We ran DFT (PBEsol) on Ag2CuFrTe2 (C2/m, No. 12) and found that its transverse speed of sound in a polycrystal is 1.079 km/s and its elastic Debye temperature is 107.8 K.

Measurements on CaAl4O7 (C2/c) find a = 12.886, b = 8.883, c = 5.442 Å (295 K, powder X-ray diffraction, on the paper's own axes). We ran LAK on grossite (CA2) and found that its lattice constant a is 12.862 Å, its lattice constant b is 8.890 Å, its lattice constant c is 5.473 Å and its cell angle β is 106.01 degrees.

We ran DFT (r2SCAN) on ordered SnAs0.2P0.8 (Immm, No. 71) and found that its resistivity times mean free path along worst axis is 10.6 ×10⁻¹⁶ Ω m².

We ran hybrid DFT (HSE06) on a disordered solid solution of Sc2Ge1.5Si0.5O7 (C2/m, No. 12) and found that its gaps to the conduction edge at other points (Γ) is 6.51 eV.

When SrFe3(CO3)4 (R3) is calculated with r²SCAN+U shifted to the HSE06 gap, the refractive index at long wavelengths is 1.75, the electronic permittivity is 3.06, the refractive index at 589 nm is 1.77, the birefringence at long wavelengths is 0.198, the birefringence at 589 nm is 0.213 and the Abbe number is 42.

We ran r²SCAN+rVV10 with HSE06 band edges on Ta3B2(100) (P4/mbm) deposited on SiO2(001) (P4_12_12), coincidence cell 2 (remark: this method failed a lab check: a barrier's change between two metals on one substrate) and found that its electron barrier is 3.19 eV and its hole barrier is 4.37 eV.

When Cs2F6KTl (Fm-3m, No. 225) is calculated with DFT (r2SCAN), the elastic constant (C11) is 72.9 GPa, the elastic constant (C12) is 16.6 GPa and the elastic constant (C44) is 10.7 GPa.

We ran r²SCAN+rVV10 on Na2PbCl6 (R-3) and found that its exfoliation energy is 9.9 meV/Å², its exfoliation energy is 45 meV/atom and its layer ionisation energy is 8.59 eV.